Calculated properties

## La2CuAu (space group Pmc21, #26)
DFT (r2SCAN) results
energy above hull: 12 meV/atom
cohesive energy: 4.32 eV/atom
states at Fermi level: 0.53 per eV per atom
unenhanced Sommerfeld coefficient: 4.96 mJ/(mol K²)
density: 8.47 g/cm³
formation energy with spin-orbit coupling: -0.541 eV/atom

## Ca7Sb3O2 (space group I4/mmm, #139)
DFT (r2SCAN) results
energy above hull: 54 meV/atom
cohesive energy: 4.17 eV/atom
states at Fermi level: 0.30 per eV per atom
unenhanced Sommerfeld coefficient: 8.5 mJ/(mol K²)
density: 3.88 g/cm³
formation energy with spin-orbit coupling: -1.842 eV/atom

## La11In6Si4 (space group I4/mmm, #139)
DFT (r2SCAN) results
energy above hull: 3 meV/atom
cohesive energy: 4.34 eV/atom
states at Fermi level: 0.66 per eV per atom
unenhanced Sommerfeld coefficient: 33.0 mJ/(mol K²)
density: 6.14 g/cm³

## LaB4 (space group P4/mbm, #127)
DFT (r2SCAN) results
energy above hull: 0.0 meV/atom
cohesive energy: 6.36 eV/atom
states at Fermi level: 0.11 per eV per atom
unenhanced Sommerfeld coefficient: 1.30 mJ/(mol K²)
density: 5.39 g/cm³
experiment: density 5.44 g/cm³ (UB4 type, X-ray density)

## CaAu3Sn2 (space group C2/m, #12)
DFT (r2SCAN) results
energy above hull: 24 meV/atom
cohesive energy: 3.59 eV/atom
states at Fermi level: 0.31 per eV per atom
unenhanced Sommerfeld coefficient: 4.38 mJ/(mol K²)
density: 10.87 g/cm³
formation energy with spin-orbit coupling: -0.445 eV/atom

## ErNi4P2 (space group P42/mnm, #136)
DFT (r2SCAN) results
energy above hull: 0.0 meV/atom
states at Fermi level: 0.69 per eV per atom
unenhanced Sommerfeld coefficient: 11.41 mJ/(mol K²)
density: 8.77 g/cm³

## BaMnN2 (space group Cmce)
DFT (r2SCAN) results
energy above hull: 0.0 meV/atom
cohesive energy: 4.53 eV/atom
states at Fermi level: 0.31 per eV per atom
unenhanced Sommerfeld coefficient: 2.96 mJ/(mol K²)
density: 5.69 g/cm³

## Sc2Au4ZnIn (space group R-3m, #166)
DFT (r2SCAN) results
energy above hull: 27 meV/atom
cohesive energy: 3.86 eV/atom
states at Fermi level: 0.44 per eV per atom
unenhanced Sommerfeld coefficient: 8.40 mJ/(mol K²)
density: 12.01 g/cm³
formation energy with spin-orbit coupling: -0.675 eV/atom

## Sr2ScHfO6 (space group C2/m, #12)
DFT (r2SCAN) results
energy above hull: 84 meV/atom
cohesive energy: 6.44 eV/atom
states at Fermi level: 0.64 per eV per atom
unenhanced Sommerfeld coefficient: 15.1 mJ/(mol K²)
density: 5.99 g/cm³
formation energy with spin-orbit coupling: -3.332 eV/atom

## La4RuRh (space group C2/c, #15)
DFT (r2SCAN) results
energy above hull: 24 meV/atom
cohesive energy: 5.02 eV/atom
states at Fermi level: 0.85 per eV per atom
unenhanced Sommerfeld coefficient: 12.00 mJ/(mol K²)
density: 6.76 g/cm³

## Sr2RhPtZn6 (space group Fm-3m, #225)
DFT (r2SCAN) results
energy above hull: 72 meV/atom
cohesive energy: 2.75 eV/atom
states at Fermi level: 0.29 per eV per atom
unenhanced Sommerfeld coefficient: 6.7 mJ/(mol K²)
density: 6.47 g/cm³
formation energy with spin-orbit coupling: -0.397 eV/atom

## PbTe2 (space group I4/mcm)
r²SCAN+rVV10 results
energy above hull: 50 meV/atom
cohesive energy: 2.98 eV/atom
states at Fermi level: 0.05 per eV per atom
unenhanced Sommerfeld coefficient: 0.36 mJ/(mol K²)
density: 7.75 g/cm³
formation energy with spin-orbit coupling: -0.215 eV/atom

## Pt2Cu5Zn (space group Pbam, #55)
DFT (r2SCAN) results
energy above hull: 0.0 meV/atom
cohesive energy: 4.30 eV/atom
states at Fermi level: 0.21 per eV per atom
unenhanced Sommerfeld coefficient: 3.92 mJ/(mol K²)
density: 12.66 g/cm³
formation energy with spin-orbit coupling: -0.245 eV/atom

## BaLa2Co3O9 (space group Cm, #8)
r²SCAN+U results
energy above hull: 50 meV/atom
states at Fermi level: 0.07 per eV per atom
unenhanced Sommerfeld coefficient: 2.6 mJ/(mol K²)
density: 6.94 g/cm³

## TlTe (space group I4/mcm)
r²SCAN+rVV10 results
energy above hull: 0.0 meV/atom
cohesive energy: 2.70 eV/atom
states at Fermi level: 0.29 per eV per atom
unenhanced Sommerfeld coefficient: 1.36 mJ/(mol K²)
density: 8.46 g/cm³
formation energy with spin-orbit coupling: -0.224 eV/atom
experiment: density 8.42 g/cm³ (tetragonal), formation enthalpy -45 kJ/mol, or -0.233 eV per atom (at 298 K, by electromotive force measurements)

## Zr3Zn2Al4 (space group C2/m, #12)
DFT (r2SCAN) results
energy above hull: 40 meV/atom
cohesive energy: 4.34 eV/atom
states at Fermi level: 0.29 per eV per atom
unenhanced Sommerfeld coefficient: 6.12 mJ/(mol K²)
density: 5.37 g/cm³

## Ba3EuRu2O9 (space group P63/mmc)
DFT (r2SCAN) results
energy above hull: 0.0 meV/atom
cohesive energy: 5.48 eV/atom
states at Fermi level: 0.37 per eV per atom
unenhanced Sommerfeld coefficient: 13.1 mJ/(mol K²)
density: 6.71 g/cm³

## HgMnIO6 (space group C2)
DFT (r2SCAN) results
energy above hull: 87 meV/atom
cohesive energy: 3.24 eV/atom
states at Fermi level: 0.09 per eV per atom
unenhanced Sommerfeld coefficient: 1.98 mJ/(mol K²)
density: 6.94 g/cm³
formation energy with spin-orbit coupling: -0.783 eV/atom

## MgPd2Bi (space group Fm-3m)
DFT (r2SCAN) results
energy above hull: 57 meV/atom
cohesive energy: 3.50 eV/atom
states at Fermi level: 0.33 per eV per atom
unenhanced Sommerfeld coefficient: 3.12 mJ/(mol K²)
density: 10.11 g/cm³
formation energy with spin-orbit coupling: -0.396 eV/atom

## Nb2Mo4Ge3C3 (space group C2/c, #15)
DFT (r2SCAN) results
energy above hull: 64 meV/atom
cohesive energy: 6.08 eV/atom
states at Fermi level: 0.59 per eV per atom
unenhanced Sommerfeld coefficient: 16.6 mJ/(mol K²)
density: 8.39 g/cm³

## La2BiNiO6 (space group P21/c, #14)
r²SCAN+U results
energy above hull: 100 meV/atom
states at Fermi level: 0.07 per eV per atom
unenhanced Sommerfeld coefficient: 1.8 mJ/(mol K²)
density: 7.63 g/cm³
formation energy with spin-orbit coupling: -2.420 eV/atom

## Cs2UTa3O12 (space group R-3m)
DFT (r2SCAN) results
energy above hull: 44 meV/atom
cohesive energy: 6.52 eV/atom
states at Fermi level: 0.37 per eV per atom
unenhanced Sommerfeld coefficient: 15.8 mJ/(mol K²)
density: 6.78 g/cm³
formation energy with spin-orbit coupling: -2.941 eV/atom

## CoNi (space group P-6m2, #187)
DFT (r2SCAN) results
energy above hull: 31 meV/atom
cohesive energy: 4.68 eV/atom
states at Fermi level: 0.92 per eV per atom
unenhanced Sommerfeld coefficient: 4.36 mJ/(mol K²)
density: 9.22 g/cm³

## BaTeSe3 (space group P21/c, #14)
r²SCAN+rVV10 results
energy above hull: 32 meV/atom
cohesive energy: 3.57 eV/atom
states at Fermi level: 0.17 per eV per atom
unenhanced Sommerfeld coefficient: 2.00 mJ/(mol K²)
density: 5.53 g/cm³
formation energy with spin-orbit coupling: -0.999 eV/atom

## La3AgAl3Sn2 (space group P-62m, #189)
DFT (r2SCAN) results
energy above hull: 75 meV/atom
cohesive energy: 4.15 eV/atom
states at Fermi level: 0.44 per eV per atom
unenhanced Sommerfeld coefficient: 9.36 mJ/(mol K²)
density: 6.06 g/cm³
formation energy with spin-orbit coupling: -0.597 eV/atom

## Mg2Ag4Ga (space group P1, #1)
DFT (r2SCAN) results
energy above hull: 45 meV/atom
cohesive energy: 2.63 eV/atom
states at Fermi level: 0.27 per eV per atom
unenhanced Sommerfeld coefficient: 4.41 mJ/(mol K²)
density: 7.34 g/cm³

## Nb2MoSn (space group P42/mmc)
DFT (r2SCAN) results
energy above hull: 0.0 meV/atom
cohesive energy: 5.63 eV/atom
states at Fermi level: 0.46 per eV per atom
unenhanced Sommerfeld coefficient: 4.36 mJ/(mol K²)
density: 9.32 g/cm³
formation energy with spin-orbit coupling: -0.187 eV/atom

## Ca2Mg (space group I4/mmm, #139)
DFT (r2SCAN) results
energy above hull: 17 meV/atom
cohesive energy: 2.01 eV/atom
states at Fermi level: 0.94 per eV per atom
unenhanced Sommerfeld coefficient: 6.63 mJ/(mol K²)
density: 1.63 g/cm³

## Ni5PdP2 (space group Immm, #71)
DFT (r2SCAN) results
energy above hull: 68 meV/atom
cohesive energy: 4.66 eV/atom
states at Fermi level: 0.54 per eV per atom
unenhanced Sommerfeld coefficient: 10.24 mJ/(mol K²)
density: 8.23 g/cm³

## Ta6Mo5Si (space group Immm)
DFT (r2SCAN) results
energy above hull: 79 meV/atom
cohesive energy: 6.94 eV/atom
states at Fermi level: 0.51 per eV per atom
unenhanced Sommerfeld coefficient: 14.5 mJ/(mol K²)
density: 13.37 g/cm³
formation energy with spin-orbit coupling: -0.233 eV/atom

## ScHf4Zr3N8 (space group R-3m, #166)
DFT (r2SCAN) results
energy above hull: 37 meV/atom
cohesive energy: 7.27 eV/atom
states at Fermi level: 0.30 per eV per atom
unenhanced Sommerfeld coefficient: 11.5 mJ/(mol K²)
density: 10.12 g/cm³
formation energy with spin-orbit coupling: -1.965 eV/atom

## ZrNb2N (space group P4/nmm)
DFT (r2SCAN) results
energy above hull: 50 meV/atom
cohesive energy: 6.76 eV/atom
states at Fermi level: 0.52 per eV per atom
unenhanced Sommerfeld coefficient: 4.92 mJ/(mol K²)
density: 7.86 g/cm³